DFT results

spinel CdCr2O4 [Fd-3m, cubic]; SCAN (remark: in its own antiferromagnetic order); net magnetic moment 0.0 μB per atom
orthorhombic MnCoGe; DFT-PBEsol; net magnetic moment 1.2 μB per atom [experiment: saturation moment per atom = 1.29 μB (polycrystal, 2 K, magnetometry to 7 T)]
orthorhombic RaGdAgSe3 [Cmcm, orthorhombic]; r²SCAN+rVV10; net magnetic moment 0.0 μB per atom
LiOsBr6 [R-3m], at 1 GPa; DFT-PBEsol; net magnetic moment 0.3 μB per atom
tetragonal Mg2Zr [I4/mmm, tetragonal]; DFT-r2SCAN; net magnetic moment 0.0 μB per atom
monoclinic Cu2UBr6 [C2/c, monoclinic]; r²SCAN+rVV10; net magnetic moment 0.0 μB per atom
orthorhombic Sc2Mn3Ge [Ama2, orthorhombic]; DFT-r2SCAN; net magnetic moment 0.0 μB per atom
tetragonal NiRhCo8 [P4/m, tetragonal]; HSE03; net magnetic moment 1.8 μB per atom